When Hg$_{4}$S$_{2}$SeTe [P$\bar{4}$m2] is calculated with DFT (r2SCAN) (remark: doubtful), the ν (Hill average) is 0.419, the transverse acoustic velocity v$_{T}$ in polycrystalline form is 1.063 km s⁻¹ and the Debye temperature (elastic) is 116.6 K.
We ran DFT (r2SCAN) on L12 ZrPt$_{3}$ [Pm$\bar{3}$m] and found that its ν (Hill average) is 0.300, its longitudinal wave speed c$_{L}$ in a polycrystal is 4.772 km s⁻¹, its transverse acoustic velocity v$_{T}$ in polycrystalline form is 2.551 km s⁻¹ and its Debye temperature (elastic) is 334.6 K.
When Cs$_{2}$NaSbBr$_{6}$ [Fm$\bar{3}$m] is calculated with BEEF-vdW, the ν (Hill average) is 0.263, the longitudinal wave speed c$_{L}$ in a polycrystal is 2.653 km s⁻¹, the transverse acoustic velocity v$_{T}$ in polycrystalline form is 1.505 km s⁻¹ and the Debye temperature (elastic) is 146.5 K.
We ran DFT (PBEsol) on cubic perovskite potassium magnesium trifluoride and found that its ν (Hill average) is 0.234, its longitudinal wave speed c$_{L}$ in a polycrystal is 6.554 km s⁻¹, its transverse acoustic velocity v$_{T}$ in polycrystalline form is 3.861 km s⁻¹ and its Debye temperature (elastic) is 546.2 K. Experimentally, it has a Poisson's ratio of 0.233 (perovskite, single crystal, 293 K, Hill average of single-crystal constants, ultrasonic pulse), a longitudinal speed of sound of 6.62 km/s (perovskite structure, polycrystal), a transverse speed of sound of 3.934 km/s (perovskite, single crystal, 293 K, Hill average of single-crystal constants, ultrasonic pulse) and a Debye temperature of 570 K (120 K, from elastic constants, VRH average of Reshchikova's).
We ran hybrid DFT (HSE06) on Zr6PdIn [Pm-3] and found that its ν (Hill average) is 0.320, its longitudinal wave speed c$_{L}$ in a polycrystal is 4.681 km s⁻¹, its transverse acoustic velocity v$_{T}$ in polycrystalline form is 2.408 km s⁻¹ and its Debye temperature (elastic) is 289.2 K.
When YZrIn$_{4}$ [F$\bar{4}$3m] is calculated with hybrid DFT (HSE06), the ν (Hill average) is 0.249, the longitudinal wave speed c$_{L}$ in a polycrystal is 4.346 km s⁻¹, the transverse acoustic velocity v$_{T}$ in polycrystalline form is 2.513 km s⁻¹ and the Debye temperature (elastic) is 289.9 K.